- Bi₂ZnO₆ [P3̄1m]: r²SCAN ΔEf -0.94 eV per atom
- PbSnGePAs [P1]: GGA-PBEsol (remark: doubtful: it relaxed to a cell whose proportions differ from the given one's by over 8%) θD from elastic constants 155.3 K
- CuHgF₈ [P1̄]: r²SCAN (remark: the magnetic order is undecided) largest atom-resolved magnetic moment 0.56 μ_B, magnetisation μ0M 0.09 T, energy advantage of parallel spin alignment over the best alternative arrangement 0.0 meV per magnetic atom
- Zr₂Cr₄Ga₃N₃ [C2/c]: r²SCAN ΔEf -0.77 eV per atom
- KBeP₃O₉ [P2₁2₁2₁]: r²SCAN electron effective mass along [100] 0.55 m_e, electron mass parallel to the b-axis 0.56 m_e, electron effective mass along the c axis 0.58 m_e
- Nb₂V₃Ni [P6₃/mmc]: r²SCAN mean atomic volume 14.5 Å^3/atom
- rhombohedral Bi₂Te₃ [R3̄m]: r2SCAN+rVV10 conduction-band density-of-states effective mass 0.19 m_e, conduction band effective density of states Nc at 300 K 2.1e+18 per cm³, energy separation between the two lowest conduction bands 0.27 eV, effective mass (holes) 0.26 m_e, hole DOS mass mdh 0.30 m_e, valence-band effective DOS at 300 K 4.2e+18 per cm³ [experiment: hole mass 0.21 m_e (300 K)]
- Ni₂Ta₉S₆ [P6̄2m]: r²SCAN shear elastic modulus 66 GPa, Young's modulus of elasticity 172 GPa
- NaHgAsO₄ [Cmcm]: r²SCAN shear elastic modulus 30 GPa, Young's modulus of elasticity 79 GPa
- Zr4S2Se5Te [P3m1], +1.5% biaxial strain in the (0001) plane, other dimensions held: sX-LDA calculated electronic band gap 0.00 eV
- MgCe2Ni2 [P4/mbm], (100) surface, 3.7 Å film: PBEsol+SOC E_vac − EF 2.52 eV
- Cd₃ZnSe₄ [P4̄3m], native Se interstitial (Seᵢ), at the allowed chemical potentials that minimize its formation energy: r2SCAN+rVV10 with HSE06 band edges formation energy with the Fermi level at midgap 1.54 eV
- K₂TiSb₂S₆ [C2/m]: r2SCAN+rVV10 shifted to the HSE06 gap refractive index at 589 nm for light polarized along a 1.46, refractive index at 589 nm for light polarized along b 1.46, refractive index at 589 nm normal to the ab plane 2.64
- HoNi2B2 [C2/c]: r²SCAN worst-axis ρ0λ 24.6 ×10⁻¹⁶ Ω m²
- Cs₂TcOF₅ [I4mm]: r²SCAN valence-band effective DOS at 300 K 9.1e+20 per cm³, ΔE to next VB (same spin) 1.03 eV, energy separation between the spin-up and spin-down valence-band maxima 2.77 eV
- PbLaO(102) [P4/nmm]: r²SCAN (remark: on (102), next to La and Pb) Ea(H₂(g) dissociative adsorption, r2SCAN) 0.594 eV, final-state energy for H₂ dissociation onto adjacent sites (r2SCAN) 0.36 eV, H₂ dissociation TS energy (r2SCAN) 0.59 eV
- scheelite-type SrZnF₄(001), 11.6-Å-thick slab: HSE06 calculated Eg (direct) 7.226 eV
- MnAl₂O₄ spinel [Fd3̄m]: r²SCAN TN 70 K, magnetic transition temperature (MFA) 121 K, Curie–Weiss temperature -158 K, spin-wave bandwidth 12 meV, spin-wave velocity vsw (maximum) 3.7 km/s [experiment: Néel temperature 40 K (spinel, 6% Mn on B site), Curie-Weiss temperature -139 K (by SQUID magnetometry, on a single crystal)]
- Cs2IrOCl5 [Cmcm]: r2SCAN+rVV10 maximum phonon frequency 822 cm-1, highest zone-centre LO frequency 822 cm-1, DOS-weighted average phonon frequency ωav 174 cm-1, equivalent Debye temperature for the first phonon frequency moment 334 K, largest gap in the phonon spectrum 486 cm-1, zero-point vibrational energy (ZPVE) 32.4 meV per atom
- Y₂Pt₄InGe₃ [P4̄m2]: r²SCAN g(EF) 0.53 per eV per atom
- SrSnBi₂ [P4/mmm]: r2SCAN+rVV10 density of states at the Fermi energy including spin-orbit interaction 0.54 per eV per atom
- LaScIrO₆ [P3̄1c]: r²SCAN Curie–Weiss temperature -147 K
- Rb₃Na₂NpO₆ [C2/m]: r2SCAN shifted to the HSE06 gap refractive index at 589 nm for light polarized along b 1.88, refractive index for 589 nm light polarised at an angle of 6° to the a-axis 1.88, n(589 nm) nearly ⊥ ab 1.90
- VPd₉Bi₂ [P4/mmm]: r²SCAN largest on-site spin moment (sphere-integrated) 1.92 μ_B
- ScAuTe₂ [R3̄m]: HSE06 (remark: doubtful: the cell is unstable against strain in DFT) elastic constant C11 95.61 GPa, elastic constant C12 47.83 GPa, elastic constant C13 50.49 GPa, elastic constant C33 83.90 GPa, elastic constant C44 -40.13 GPa
- ZnGaAlSe4 [I-4], at 300 K: r²SCAN κph 8.6 W/(m K), κ_lat without phonon-isotope scattering 8.9 W/(m K), lattice thermal conductivity at a grain size of 100 nm 4.1 W/(m K), thermal diffusivity due to phonons 5.4 mm²/s, CV per unit volume 1.59 MJ/(m³ K), anharmonic phonon linewidth as a percentage of phonon frequency (weighted by heat capacity) 0.71
- Al₅C₃N [P6₃mc], ε_biax = -2% in the (0001) plane: GGA-PBEsol lowest zone-centre optic mode frequency (negative when imaginary) 79.15 cm-1, average ε∞ 7.146, directionally averaged long-wavelength refractive index 2.673
- Sr₂MgPt₃Ge₄ [P4̄m2]: r²SCAN ħω_p 4.68 eV, root mean square (RMS) electron velocity on the Fermi surface 6.23 ×10⁵ m/s, figure of merit ρ0λ 14.7 ×10⁻¹⁶ Ω m², minimum plasma frequency 3.66 eV, largest principal value of ωp 5.12 eV, resistivity–mean free path product along the best axis 12.5 ×10⁻¹⁶ Ω m²
- Sr₂InAl [P4/mmm]: r²SCAN principal EFG component Vzz at the Sr site -0.01 ×10²¹ V/m², principal EFG component Vzz at the In site -1.41 ×10²¹ V/m², EFG asymmetry (In) 0.00, In quadrupolar coupling constant CQ (absolute value) 26.3 MHz, highest ν_NQR(In) 4.38 MHz, principal EFG component Vzz at the Al site 0.21 ×10²¹ V/m²
- Ba₃Mg₂In₉ [Immm]: r²SCAN (remark: metallic, and in good metals electrons carry most of the heat) bulk modulus divided by modulus of rigidity 1.81, longitudinal sound velocity 3.31 km/s, shear-wave speed cs 1.87 km/s, average acoustic velocity 2.08 km/s, TD 201 K, κL,min 0.41 W/(m K)
- Tl₃IrCl₆ [P2₁/c]: r2SCAN+rVV10 NN Ir–Cl separation 2.35 Å, NN Tl–Cl separation 3.06 Å
- BaBi2As2 [R-3m]: r2SCAN+rVV10 ħω_p 3.93 eV, root mean square (RMS) electron velocity on the Fermi surface 7.97 ×10⁵ m/s, figure of merit ρ0λ 26.4 ×10⁻¹⁶ Ω m², minimum plasma frequency 1.52 eV, largest principal value of ωp 4.69 eV, resistivity–mean free path product along the best axis 18.7 ×10⁻¹⁶ Ω m²